First-principles data

crystal	symmetry	case	functional	remark	result	experiment
NaSmGeO4	Pnma	-	DFT (r2SCAN)	-	E(VB) − E(VB−1) 0.00 eV	-
Zr3TaC2N2	R-3m	-	DFT (r2SCAN)	-	ρλ along the worst axis 10.4 ×10⁻¹⁶ Ω m²	-
P63/mmc NiAs(10-10) on F-43m AlAs(110)	-	-	r2SCAN+rVV10 with HSE06 band edges	this method failed a lab check: a barrier's change between two metals on one substrate	electron injection barrier 0.93 eV; hole injection barrier 1.05 eV	-
Nb2NiPd	P4/mmm	-	DFT (r2SCAN)	-	electronic DOS at the Fermi energy 0.81 per eV per atom	-
Nb3MoRu2	P4/mmm	under uniaxial strain of +1.5% in the [001] direction	MS0	-	R at 589 nm 63.31 %; 589 nm refractive index 4.408; extinction coefficient κ (λ = 589 nm) 4.337; 193 nm refractive index 0.964; extinction coefficient κ (λ = 193 nm) 3.136	-
Ti4Mo3Rh	Pmmm	-	DFT-LDA	doubtful: it includes the strain energy of another functional's geometry	E_form -0.31 eV per atom	-
BaNi3Ag2	P6/mmm	-	DFT (r2SCAN)	-	Fermi-level DOS projected onto Ba 5d orbitals (per eV per Ba atom) 0.14; Fermi-level DOS projected onto Ni 3d orbitals (per eV per Ni atom) 1.40; Fermi-level DOS projected onto Ag 4d orbitals (per eV per Ag atom) 0.099	-
Sr2Pd2Ge3	Cmcm	-	DFT (r2SCAN)	-	electronic DOS at the Fermi energy 0.43 per eV per atom	-
Y2Ir2In3	C2/m	-	DFT (r2SCAN)	-	wavelength at the reflectance minimum 540 nm; reflectance at the dip 44 %	-
Pd6P	P21/c	-	DFT (r2SCAN)	-	average interband dielectric loss factor ε″ over the 800–2500 nm band 45	-
ordered Ta0.5Nb0.5Co2B2	Cmmm	-	DFT (PBEsol)	-	polycrystalline P-wave velocity 7.637 km/s; polycrystalline transverse sound velocity 4.450 km/s; Debye temperature ΘD from the average sound velocity 695.8 K	-
Zr3Cu5	P4/mmm	-	DFT (r2SCAN)	-	elastic tensor component C11 159 GPa; elastic tensor component C12 121 GPa; elastic tensor component C13 115 GPa; elastic tensor component C33 186 GPa; elastic tensor component C44 53.1 GPa; elastic tensor component C66 83.6 GPa	-
lanthanum arsenate (LaAsO4)	I41/amd	-	hybrid DFT (HSE06)	-	computed minimum vertical gap between the valence and conduction bands 6.12 eV; computed fundamental gap including spin–orbit effects 6.11 eV	-
BaAu2SiS4	I222	temp. 300 K	r2SCAN+rVV10	-	phonon frequency below which 50% of the heat is carried 31 cm-1; phonon frequency below which 90% of the heat is carried 73 cm-1	-
Zn0.886Cd0.114Se	F-43m	configurationally random alloy	r2SCAN+rVV10	-	V/N 23.0 Å3/atom	-
I4/mmm MoSi2(001) on Pnma GdScO3(001)	-	-	r2SCAN+rVV10 with HSE06 band edges	this method failed a lab check: a barrier's change between two metals on one substrate; 4f levels left out	electron injection barrier 2.41 eV; hole injection barrier 3.87 eV	-
IGZO (InGaZnO4)	P2/m	Sn_In–Al_Ga, alloy in an ordered configuration	PBE0	-	Eb for (Al_Ga-Sn_In) (q = +1) formed from Al_Ga (q = 0) + Sn_In (q = +1) (> 0 is attractive) 0.01 eV	-
Sc4PtAg2In	R-3m	-	DFT (r2SCAN)	-	electronic density of states N(EF) with SO coupling 0.69 per eV per atom	-
ordered CdTe0.2S0.8	I-4m2	hole transport	HSE06 + spin-orbit coupling	-	Seebeck coefficient at 300 K and a carrier concentration of 1e+18 cm⁻³ 482 μV K⁻¹; Seebeck coefficient at 300 K and a carrier concentration of 1e+19 cm⁻³ 290 μV K⁻¹; Seebeck coefficient at 300 K and a carrier concentration of 1e+20 cm⁻³ 160 μV K⁻¹; Seebeck coefficient at 300 K and a carrier concentration of 1e+21 cm⁻³ 65 μV K⁻¹	-
orthorhombic perovskite strontium hafnate	Pnma	(101) face	DFT (r2SCAN)	-	γ_surf 1.33 J m⁻²	-
HfSiO4	Cmmm	-	SevenNet-l3i5 (machine-learned potential)	-	V/N 10.3 Å3/atom	HfSiO4 (I41/amd): volume = 10.73 Å³/atom (diffraction)
Ti6CuSn2	P-62m	-	DFT (r2SCAN)	-	Fermi-level DOS projected onto Ti 3d orbitals (per eV per Ti atom) 0.80; Fermi-level DOS projected onto Cu 3d orbitals (per eV per Cu atom) 0.10; Fermi-level DOS projected onto Sn 5s orbitals (per eV per Sn atom) 0.007; Fermi-level DOS projected onto Sn 5p orbitals (per eV per Sn atom) 0.14	-
α-magnesium arsenide	-	V_Mg	r2SCAN with HSE06 band edges	-	ZPL position for electron capture by a center of charge -1 1.12 eV; lattice reorganization energy λ (e⁻ capture, initial q = -1) 0.29 eV; avg. phonon energy (e⁻ capture at q = -1) 33 meV; HR factor S, lower limit (e⁻ capture, charge state -1) 8.8; classical barrier height Eb for radiationless electron capture at defect charge -1 0.61 eV; peak emission energy Eem for electron capture at charge -1 (if radiative) 0.84 eV	-
MgMnP2O7	C2	-	r2SCAN+U	-	magnitude of CQ(Mn) 57.2 MHz; highest-frequency Mn NQR line 17.0 MHz; principal EFG component Vzz at the P site 6.42 ×10²¹ V/m²; ηQ(P) 0.09	-